Sc₃Pd₂Al₃ in P-62m by DFT (r2SCAN) => colour CIELAB (L*) 80, colour CIELAB (a*) 0.00, colour CIELAB (b*) 4, colour CIELAB (C*) 4
BaRh2Ga5 in Immm by DFT (r2SCAN) => electrons per atom (filled shells, Ga 4p) 2.1, band centre from the Fermi level (filled shells, Ga 4p) -3.17 eV
ordered Hf₀.₅Zr₀.₅ in Pmma by DFT (r2SCAN) => elastic constant (C44) 52.5 GPa, elastic constant (C55) 46.1 GPa, elastic constant (C66) 48.3 GPa
La₂YbS₄ in I-42d by DFT (r2SCAN) => formation energy -2.5 eV/atom
Ba3As in R-3m by r2SCAN+rVV10 => log moment slope with log volume -0.03, hydrostatic bulk modulus 11.8 GPa
BaPtIn3 in P4/nmm by DFT (r2SCAN) => states at Fermi level with spin-orbit coupling 0.53 per eV per atom
K₂Mn₃O₇ in P-1 by r2SCAN+U => electron effective mass 4.60 m_e
Y₄Ir₃Ga₁₆ in P4/mmm by DFT (r2SCAN) => colour CIELAB (L*) 80, colour CIELAB (a*) 1, colour CIELAB (b*) 1, colour CIELAB (C*) 2
ZnGa₂TeSe₃ in P1 by r2SCAN+rVV10 => shear modulus 26.5 GPa, Young's modulus 66.3 GPa, Poisson ratio 0.25, density 5.33 g/cm³, hydrostatic bulk modulus 44.1 GPa, universal anisotropy index 0.98
YRh₂Ge₂ in I4/mmm by DFT (r2SCAN) => plasma energy 4.1 eV, root mean square Fermi speed 0.45 ×10⁶ m/s, states of both spins at Fermi level 0.56 per eV per atom, electron phonon coupling lambda 0.42, transport electron phonon coupling 0.46, phonon energy below which half of the transport coupling lies 15 meV
Sn(101) (I4₁/amd) on Ti₈C₅(01-15) (R-3m), lattice match 3 by r2SCAN+rVV10 => work of separation 2.68 J/m², shortest distance across 2.34 Å, contact potential 0.265 eV
Pb₃Te₄ in R-3m by rVV10 (remark: without LO-TO splitting) => highest zone-center phonon 107 cm-1
FeRh₈ in I4/mmm by DFT (r2SCAN) => states at the Fermi level 1.24 per eV per atom
Al(HPO4)(H2PO4)·4H2O in P21 by r2SCAN+rVV10 => field gradient Vzz (Al) 0.58 ×10²¹ V/m², field gradient's asymmetry (Al) 0.44, quadrupole coupling size (Al) 2.06 MHz, highest NQR line (Al) 0.596 MHz
ZrH₂(101) (I4/mmm) on CaMg₂As₂(0001) (P-3m1) by r2SCAN+rVV10 => shortest distance across 2.00 Å, interface dipole 0.94 eV
NaHF₂(01-12) (R-3m) deposited on MgS(100) (Fm-3m), lattice match 2 by r2SCAN+rVV10 with HSE06 band edges => valence offset (film less substrate) -5.89 eV, conduction offset (film less substrate) -0.313 eV
low-barium disilicate by DFT (r2SCAN) => strongest infrared line 991 cm-1, strongest infrared line's intensity 979 km/mol, total infrared intensity 5404 km/mol, highest polar longitudinal frequency 1175 cm-1
In₂SnSe in I-42d by r2SCAN+SOC (remark: The undoped crystal's own electrons and holes change the coefficient by 10 μV/K or more up to 10¹⁹ per cm³ at 300 K, up to 10²⁰ at 600 K and up to 10²⁰ at 900 K, and the second set's often at heavier doping and lower temperature too. Those values, of which some even have their sign reversed, hang on the gap, and on giving electrons and holes the same relaxation time. r2SCAN can close a real gap) => undoped Seebeck coefficient (300 K) -58 μV/K, undoped Seebeck coefficient (600 K) -62 μV/K, undoped Seebeck coefficient (900 K) -65 μV/K
Co4SbAs3 in Pm by DFT (r2SCAN) => mean Bader basin volume (Co) 11.1 Å³, mean Bader basin volume (Sb) 19.1 Å³, mean Bader basin volume (As) 17.1 Å³
CaCu₁.₅Rh₀.₅Si₂ in I4/mmm, disordered solid solution by DFT (r2SCAN) => volume 16 Å³/atom
Ga4GeSb2Se in I-42m, electrons by HSE06+SOC => Seebeck coefficient at 600 K (doping 1e+18 per cm³) -409 μV/K, Seebeck coefficient at 600 K (doping 1e+19 per cm³) -226 μV/K, Seebeck coefficient at 600 K (doping 1e+20 per cm³) -89 μV/K
Ca3Cu3Ge in C2/m by DFT (r2SCAN) => colour CIELAB (L*) 80, colour CIELAB (a*) -1, colour CIELAB (b*) 8, colour CIELAB (C*) 9
ordered Mg₀.₅Cd₀.₅SiP₂ in I-4, neutral magnesium vacancy (VMg), Mg-rich limit by DFT (r2SCAN) => formation energy 4.4 eV
ordered Hg₀.₅Cd₀.₅Br₂ in P-4m2 by r2SCAN+rVV10 => mean Bader basin volume (Hg) 25.9 Å³, mean Bader basin volume (Cd) 21.1 Å³, mean Bader basin volume (Br) 37.0 Å³
ZrTe3 in P21/m by r2SCAN+SOC (remark: The undoped crystal's own electrons and holes change the coefficient by 10 μV/K or more up to 10²¹ per cm³ at 300 K, up to 10²¹ at 600 K and up to 10²¹ at 900 K, and the second set's often at heavier doping and lower temperature too. Those values, of which some even have their sign reversed, hang on the overlap, and on giving electrons and holes the same relaxation time. r2SCAN can close a real gap. HSE06 gives these bands no gap) => undoped Seebeck coefficient (third, 300 K) -11 μV/K, undoped Seebeck coefficient (third, 600 K) -10 μV/K
Ta₄NbIn in C2/m by DFT (r2SCAN) => plasma frequency 3.46 eV, rms Fermi velocity 3.49 ×10⁵ m/s, resistivity times mean free path 15.7 ×10⁻¹⁶ Ω m², lowest plasma frequency 2.80 eV, highest plasma frequency 4.13 eV, resistivity times mean free path along best axis 11.3 ×10⁻¹⁶ Ω m²
cubic perovskite thallium cadmium fluoride by DFT (r2SCAN) => volume 17 Å³/atom
YBr₂Cl in C2/m by r2SCAN+rVV10 => energy above hull 13 meV/atom, cohesive energy 4.46 eV/atom, density 3.54 g/cm³
Rb₂KMn₂F₇ in I4/mmm by r2SCAN+U => bulk over shear modulus 2.26, longitudinal sound speed 4.65 km/s, transverse sound speed 2.45 km/s, mean sound speed 2.74 km/s, Debye temperature 321 K, minimum lattice thermal conductivity 0.82 W/(m K)
TaRhPt₄ in C2/m by DFT (r2SCAN) => shear modulus 106 GPa, Young's modulus 283 GPa, Poisson ratio 0.33, density 19.3 g/cm³, hydrostatic bulk modulus 280 GPa, universal anisotropy index 0.49
Ca2LaNbO6 in R-3 by DFT-PBEsol => hole mass (harmonic mean over directions) 2.801 m_e, shear modulus (Hill average) 61.59 GPa, Young's modulus (Hill average) 159.6 GPa, elastic constant C11 243.5 GPa, elastic constant C12 112.7 GPa
Mo₃Ni₂N in P4₁32 by DFT (r2SCAN) => bulk modulus 295 GPa [expt.: bulk modulus 330 GPa (powder, X-ray diffraction in a diamond anvil cell)]